Calculated properties

| formula | symmetry | expt. | theory | result |
|---|---|---|---|---|
| AgBrF4 | I4/mcm | - | r2SCAN+rVV10 | mass per unit volume 4.94 g/cm3; energy relative to the most stable decomposition products 19 meV atom⁻¹; atomisation energy per atom 2.45 eV per atom |
| pyrite TiO2 | - | TiO2 (phase not stated): density 4170 kg/m³, or 4.17 g/cm³ (rhombic form), cohesive energy 1913 kJ/mol (standard enthalpy of atomisation at 298 K) | r²SCAN | mass per unit volume 4.63 g/cm3; energy relative to the most stable decomposition products 225 meV atom⁻¹; atomisation energy per atom 6.56 eV per atom |
| RbLiS | P4/nmm | a = 4.424, c = 7.255 Å (diffraction) | r²SCAN | mass per unit volume 2.934 g/cm3; mean nearest-neighbour distance 2.801 Å; unit cell dimension a 4.409 Å; cell length c 7.247 Å; avg. distance from S to its 4 NNs 2.544 Å |
| Rb2AuBr | Fm-3m | - | r2SCAN+rVV10 | mass per unit volume 5.52 g/cm3; atomisation energy per atom 2.83 eV per atom |
| K2LiInP2 | Ibam | - | r2SCAN+rVV10 | mass per unit volume 2.93 g/cm3; atomisation energy per atom 2.85 eV per atom |
| Rh6GeBiAs3 | P-6m2 | - | r²SCAN | mass per unit volume 10.82 g/cm3; energy relative to the most stable decomposition products 78 meV atom⁻¹; atomisation energy per atom 4.75 eV per atom; DOS at EF 0.46 per eV per atom |
| Pm4Bi2O9 | C2/m | - | r²SCAN | mass per unit volume 7.54 g/cm3; energy relative to the most stable decomposition products 32 meV atom⁻¹ |
| VReBr2Cl4 | Cm | - | r2SCAN+U | mass per unit volume 4.07 g/cm3 |
| Cs2YCuBr6 | Fm-3m | - | r²SCAN | mass per unit volume 4.51 g/cm3; energy relative to the most stable decomposition products 32 meV atom⁻¹; atomisation energy per atom 3.51 eV per atom |
| MgAl2O4 | R32 | MgAl2O4 (spinel, Fd-3m): density 3.58 g/cm³ (transparent ceramic) | r²SCAN | mass per unit volume 2.15 g/cm3; energy relative to the most stable decomposition products 243 meV atom⁻¹ |
| Lu2Pt2Pb | P4/mbm | - | GGA-PBE | mass per unit volume 14.35 g/cm3; energy relative to the most stable decomposition products 18 meV atom⁻¹; atomisation energy per atom 5.47 eV per atom; DOS at EF 0.45 per eV per atom |
| Ni3TiS5 | P3m1 | - | GGA-PBE | mass per unit volume 4.03 g/cm3; energy relative to the most stable decomposition products 53 meV atom⁻¹; atomisation energy per atom 4.51 eV per atom; DOS at EF 0.86 per eV per atom |
| Cs2LiAlF6 | P-3m1 | - | r2SCAN+rVV10 | mass per unit volume 4.30 g/cm3; energy relative to the most stable decomposition products -12 meV atom⁻¹; atomisation energy per atom 4.73 eV per atom |
| RbVCl3F3 | R3m | - | r2SCAN+rVV10 | mass per unit volume 2.82 g/cm3; energy relative to the most stable decomposition products 53 meV atom⁻¹; atomisation energy per atom 3.85 eV per atom |
| LiAlF4 | P2/c | - | r²SCAN | mass per unit volume 3.15 g/cm3; energy relative to the most stable decomposition products 22 meV atom⁻¹; atomisation energy per atom 5.08 eV per atom |
| MnSnTe2 | I41/amd | - | r²SCAN | mass per unit volume 6.21 g/cm3; atomisation energy per atom 3.10 eV per atom |
| FrGdV2O7 | R3m | - | r²SCAN | mass per unit volume 4.36 g/cm3; energy relative to the most stable decomposition products 40 meV atom⁻¹ |
| TlPd2Se3 | P-3m1 | - | r2SCAN+rVV10 | mass per unit volume 8.04 g/cm3; energy relative to the most stable decomposition products -49 meV atom⁻¹; atomisation energy per atom 3.67 eV per atom; DOS at EF 0.04 per eV per atom |
| cubic Mg3Sb2 | - | Mg3Sb2 (P-3m1): density 4.088 g/cm³ (298 K) | r2SCAN+rVV10 | mass per unit volume 3.60 g/cm3; energy relative to the most stable decomposition products -99 meV atom⁻¹; atomisation energy per atom 2.70 eV per atom |
| MgHg2 | I4/mmm | - | GGA-PBEsol | mass per unit volume 11.16 g/cm3; DOS at EF 0.25 per eV per atom |
| RbBiMgPdO6 | P312 | - | r2SCAN+rVV10 | mass per unit volume 5.15 g/cm3; energy relative to the most stable decomposition products 12 meV atom⁻¹; atomisation energy per atom 4.11 eV per atom |
| Ru3B5 | P-6m2 | - | r²SCAN | mass per unit volume 8.08 g/cm3; energy relative to the most stable decomposition products 6 meV atom⁻¹; atomisation energy per atom 6.56 eV per atom; DOS at EF 0.23 per eV per atom |
| TaPt2Cu | I4/mmm | - | r²SCAN | mass per unit volume 17.84 g/cm3; energy relative to the most stable decomposition products 23 meV atom⁻¹; atomisation energy per atom 6.42 eV per atom; DOS at EF 0.32 per eV per atom |
| GdPd2Ga | Pnma | - | r²SCAN | mass per unit volume 9.88 g/cm3; atomisation energy per atom 4.65 eV per atom; DOS at EF 0.52 per eV per atom |
| Cs2CoSe2 | Ibam | - | r2SCAN+rVV10 | mass per unit volume 4.68 g/cm3; energy relative to the most stable decomposition products -42 meV atom⁻¹; atomisation energy per atom 3.41 eV per atom |
| Ir4SbTe7 | R3 | - | vdW-DF-cx | mass per unit volume 10.97 g/cm3; energy relative to the most stable decomposition products 39 meV atom⁻¹; DOS at EF 0.71 per eV per atom |
| lautite (CuAsS) | Pnma | CuAsS (lautite, Pna21): density 4.9 g/cm³ (measured) | r²SCAN | mass per unit volume 4.90 g/cm3; energy relative to the most stable decomposition products -12 meV atom⁻¹; atomisation energy per atom 3.48 eV per atom |
| BiNiReO6 | P-1 | - | r2SCAN+U | mass per unit volume 6.62 g/cm3; energy relative to the most stable decomposition products 61 meV atom⁻¹ |
| Ta3C2N | R-3m | - | GGA-PBE | mass per unit volume 14.56 g/cm3; energy relative to the most stable decomposition products 40 meV atom⁻¹; atomisation energy per atom 8.31 eV per atom; DOS at EF 0.30 per eV per atom |
| CuC3Te | P-3m1 | - | r2SCAN+rVV10 | mass per unit volume 4.62 g/cm3; energy relative to the most stable decomposition products 57 meV atom⁻¹; atomisation energy per atom 5.92 eV per atom; DOS at EF 0.43 per eV per atom |
| K3U4O12 | P4mm | - | r²SCAN | mass per unit volume 6.73 g/cm3; energy relative to the most stable decomposition products 27 meV atom⁻¹; atomisation energy per atom 6.28 eV per atom |
| HgFe2S4 | I-42m | - | r²SCAN | mass per unit volume 4.73 g/cm3; energy relative to the most stable decomposition products 50 meV atom⁻¹; atomisation energy per atom 3.49 eV per atom |